{"compound": "C10H10Br6IN2P", "space_group": "C2/m", "system": "at p = 3 GPa", "method": "DD-r²SCANH", "calculated smallest direct gap [eV]": 2.289}
{"compound": "MgCdTe2", "space_group": "P-4m2", "system": "-1.2% biaxial strain in the (001) plane", "method": "AM05", "calculated smallest direct gap [eV]": 1.471}
{"compound": "chalcopyrite CuAlS2", "system": "under +6.75% shear between [100] and [001]", "method": "HSE06", "calculated smallest direct gap [eV]": 3.066, "hole mass (harmonic mean over directions) [m_e]": 0.772, "energy relative to the unstrained cell [meV/atom]": 13.32, "shear stress [GPa]": 3.390, "measured": "unstrained CuAlS2 (I-42d): hole mass 1.1 m_e (single crystal, heavy holes, topmost valence band V1, from exciton translation mass 1.0-1.3, exciton reflectivity analysis); unstrained CuAlS2 (chalcopyrite, I-42d): band gap 3.5 eV (direct)"}
{"compound": "2H-SnS2", "space_group": "P-3m1", "system": "+1.2% shear strain between [0001] and [11-20]", "method": "DD-r²SCANH", "calculated smallest direct gap [eV]": 2.995, "measured": "unstrained SnS2 (CdI2 type (C6), P-3m1): smallest direct gap 2.88 eV (direct transition, optical absorption)"}
{"compound": "C16H12Se2", "space_group": "P21/c", "method": "HSE06+D3", "calculated smallest direct gap [eV]": 2.316, "hole mass (harmonic mean over directions) [m_e]": 3.865}
{"compound": "Mg2SnO4", "space_group": "Pbam", "method": "PBEsol", "calculated smallest direct gap [eV]": 2.911}
{"compound": "B4P2AsSb", "space_group": "R3m", "method": "N12-SX", "calculated smallest direct gap [eV]": 2.419}
{"compound": "ordered Cd0.4Hg0.2Mg0.4S", "space_group": "R3m", "method": "PBEsol", "calculated smallest direct gap [eV]": 0.910}
{"compound": "I8BrCl3", "space_group": "P1", "method": "rVV10", "calculated smallest direct gap [eV]": 1.199}
{"compound": "MgPbSnTe3", "space_group": "P3m1", "system": "uniaxial strain ε = +3% along [0001]", "method": "r²SCANh", "calculated smallest direct gap [eV]": 1.230}
{"compound": "K2Na2SiO4", "space_group": "C2/m", "method": "DD-r²SCANH", "calculated smallest direct gap [eV]": 3.135}
{"compound": "2H-GeC", "method": "r2SCAN", "calculated smallest direct gap [eV]": 3.258}
{"compound": "ordered SrAgP0.5Sb0.5", "space_group": "P-6m2", "method": "HSE12", "remark": "doubtful", "calculated smallest direct gap [eV]": 0.455}
{"compound": "ZnHfN2", "space_group": "I-42d", "method": "DD-r²SCANH", "calculated smallest direct gap [eV]": 4.174}
{"compound": "Cd4Zn4Se7Te", "space_group": "Pmm2", "system": "+4.5% shear strain between [001] and [100]", "method": "PBEsol", "calculated smallest direct gap [eV]": 0.538}
{"compound": "triclinic Ag2Mo2O7", "system": "+1% biaxial strain parallel to (100)", "method": "r2SCAN", "calculated smallest direct gap [eV]": 1.840, "measured": "unstrained Ag2Mo2O7 (P-1): smallest direct gap 2.71 eV (diffuse reflectance)"}
{"compound": "Zn7Se4S2Te", "space_group": "Cm", "system": "under +3.6% shear between [001] and [010]", "method": "HSE06", "calculated smallest direct gap [eV]": 1.851, "energy relative to the unstrained cell [meV/atom]": 3.737, "shear stress [GPa]": 1.449}
{"compound": "ordered Si0.5Ge0.375Sn0.125", "space_group": "Cm", "system": "-3% biaxial strain parallel to (001)", "method": "HSEsol", "remark": "doubtful", "calculated smallest direct gap [eV]": 0.648}
{"compound": "SnPtS4", "space_group": "Imma", "method": "GW (G₀W₀@r²SCAN)", "calculated smallest direct gap [eV]": 2.000}
{"compound": "Bi2O2Se", "space_group": "I4/mmm", "system": "+1.5% uniaxial deformation along [100], cell otherwise fixed", "method": "r²SCAN0", "calculated smallest direct gap [eV]": 2.931, "energy relative to the unstrained cell [meV/atom]": 2.260, "uniaxial stress, positive in tension [GPa]": 2.642}
{"compound": "Pb2CdSnSe4", "space_group": "R3m", "system": "uniaxial strain ε = -1.6% along [0001]", "method": "DD-PBE0", "calculated smallest direct gap [eV]": 0.423}
{"compound": "layered perovskite Sr2RuO4(100)", "space_group": "I4/mmm", "system": "film thickness 9.6 Å", "method": "HISS+SOC", "remark": "doubtful", "calculated smallest direct gap [eV]": 1.134}
{"compound": "Cu2SiSeTe2(100)", "space_group": "Cmc21", "system": "film thickness 12.2 Å", "method": "r2SCAN", "calculated smallest direct gap [eV]": 0.905}
{"compound": "ordered In0.75Al0.25P0.5Sb0.5", "space_group": "Cm", "method": "HSE06", "calculated smallest direct gap [eV]": 0.689}